Calculated properties

Ge<sub>2</sub>Bi<sub>2</sub>Te<sub>5</sub> (Cm, monoclinic) by HSE06@PBE → computed lowest direct bandgap 0.524 eV
diamond cubic Si (Fd-3m), at 4 GPa by PET-OMAD-S (machine-learned potential) → polycrystalline longitudinal sound velocity 8.441 km s⁻¹, polycrystalline shear wave velocity 4.595 km s⁻¹, θ<sub>D</sub> from elastic constants 569.6 K [observed: Si (Fd-3m) at ambient pressure: transverse speed of sound 5.84 km/s, Debye temperature 645 K (compiled low-temperature limit); Si (diamond structure, Fd-3m) at ambient pressure: longitudinal speed of sound 8433 m/s]
SnN<sub>2</sub>H<sub>4</sub> (Cmc2<sub>1</sub>, orthorhombic) by r2SCAN+rVV10 → formation energy from the elements -0.20 eV atom⁻¹
ZrNiAl-type SnPdLa by r2SCAN meta-GGA → crystallographic density D<sub>x</sub> 8.38 g/cm³, cohesive energy 4.75 eV atom⁻¹, density of states at the Fermi level 0.24 per eV per atom
Co<sub>2</sub>CsSe<sub>2</sub> (I4/mmm, tetragonal) by r2SCAN+rVV10 (remark: the magnetic order is undecided) → maximum local moment m<sub>max</sub> 2.22 μB, saturation magnetisation μ_0M_s 0.00 T, absolute value of the spin polarization at E<sub>F</sub> 0.0 %, energy advantage of parallel spin alignment over the best alternative arrangement -1 meV per magnetic atom [observed: ordered moment 0.772 μB (single crystal, for Co, 10 K, single-crystal neutron diffraction)]
Os<sub>2</sub>W<sub>2</sub>Ti<sub>2</sub>Si<sub>3</sub> (Ima2, orthorhombic) by DFT (PBE) → formation energy from the elements -0.55 eV atom⁻¹
C (R-3m, rhombohedral), isolated sheet, 3L by DFT-LDA → energy of cleavage 0.18 J/m^2
Cd2HgZn3Te6 (P3m1) by DFT (PBEsol) → computed widest band gap in the vicinity of the Fermi level 0.333 eV, computed highest occupied to lowest unoccupied eigenvalue gap 0.333 eV